First-principles data

With r2SCAN, we obtain for BaGd2Sc2O7 (space group P42/mnm) (at 600 K) a third- to second-order force ratio F3/F2 in percent at classical thermal displacements of 19, a percent 4-phonon contribution to τ⁻¹ of heat-carrying phonons of 9 and a Wigner coherence term as a percentage of total κL of 38.
Calculations on tetragonal Fe4Ni15Pt (space group No. 123) with r2SCAN yield a Fe 3d contribution to N(EF) in states per eV per Fe atom of 0.28, a Ni 3d contribution to N(EF) in states per eV per Ni atom of 0.70 and a Pt 5d contribution to N(EF) in states per eV per Pt atom of 0.80.
Calculations on rhombohedral RbCeS2 (space group No. 166) (+6.75% shear deformation between [11-20] and [0001]) with LDA (VWN) yield a maximum local spin moment of 0.916 Bohr magnetons.
With r2SCAN, we obtain for Y3Rh4Ge13 (space group Pm-3n) a mean Bader charge on yttrium atoms of 1.72 e, a mean Bader charge on rhodium atoms of -0.88 e and a mean Bader charge on germanium atoms of -0.13 e.
With r2SCAN, we obtain for tetragonal Pd14AgSn (space group No. 123) an electronic density of states at the Fermi level N(EF) of 1.24 per eV per atom.
Calculations on Pt7SnP2 (space group I4/mmm) with r2SCAN yield a main component Vzz of the EFG tensor at Sn of 5.96 ×10²¹ V/m², a ηQ(Sn) of 0.00, a main component Vzz of the EFG tensor at P of -0.23 ×10²¹ V/m² and a ηQ(P) of 0.00.
Calculations on triclinic ordered Hf0.25Zr0.75O2 (space group No. 2) with HSE06 yield a computed direct gap Eg^dir of 5.34 eV and a computed electronic band gap Eg with SOC included of 5.28 eV.
With r2SCAN, we obtain for the B 1s core level of alpha-B (space group R-3m) (reference: ZrB2, in space group 191) a BE relative to the VBM of 187.76 eV, a core-level binding energy shift of -0.14 eV, an initial-state contribution to the core-level shift of -0.72 eV and a core-hole screening contribution to the binding energy shift of 0.58 eV.
Calculations on hexagonal NbSe2 (space group No. 186) with rev-vdW-DF2 yield a mean atomic volume of 21.7 Å³ per atom. When NbSe2 (P-6m2) is measured, the volume is 21.56 Å³/atom (diffraction).
Calculations on rhombohedral ScBeCH (space group No. 166) with rev-vdW-DF2 yield a magnetic moment of 0.00 Bohr magnetons per atom.
Calculations on orthorhombic Mn2N (space group No. 58) with r2SCAN yield a magnetic moment of 1.68 Bohr magnetons per atom.
With MACE-MPA-0 (machine-learned potential), we obtain for trigonal Ti3Nb2W2N7 (space group No. 156) a formation energy per atom of -1.06 eV per atom.
Calculations on conduction electrons in rhombohedral LaY2ScSe6 (space group No. 146) with r2SCAN+SOC yield a thermoelectric power (TEP) at 900 K with doping of 1e+18 per cubic centimetre of -803 uV/K, a thermoelectric power (TEP) at 900 K with doping of 1e+19 per cubic centimetre of -605 uV/K, a thermoelectric power (TEP) at 900 K with doping of 1e+20 per cubic centimetre of -407 uV/K and a thermoelectric power (TEP) at 900 K with doping of 1e+21 per cubic centimetre of -210 uV/K.
Calculations on the Te self-interstitial in orthorhombic BaY2Te4 (space group No. 62) with HSE06 (remark: further charges may be stable) yield an ε(0/2-) − Ev of 1.31 eV and an Ec − ε(0/2-) of 0.10 eV.
Calculations on GaHf4S8 (space group F-43m) with r2SCAN yield an absorptive part of the interband relative permittivity at 3 eV of 5.7 and an absorptive part of the interband relative permittivity at 5 eV of 3.7.
With r2SCAN+rVV10, we obtain for C32H24N6O2 (space group P-1) a main component Vzz of the EFG tensor at O of 17.0 ×10²¹ V/m², a ηQ(O) of 0.68, a size of the O NMR quadrupolar coupling CQ of 10.5 MHz and a highest NQR transition frequency for O of 2.93 MHz.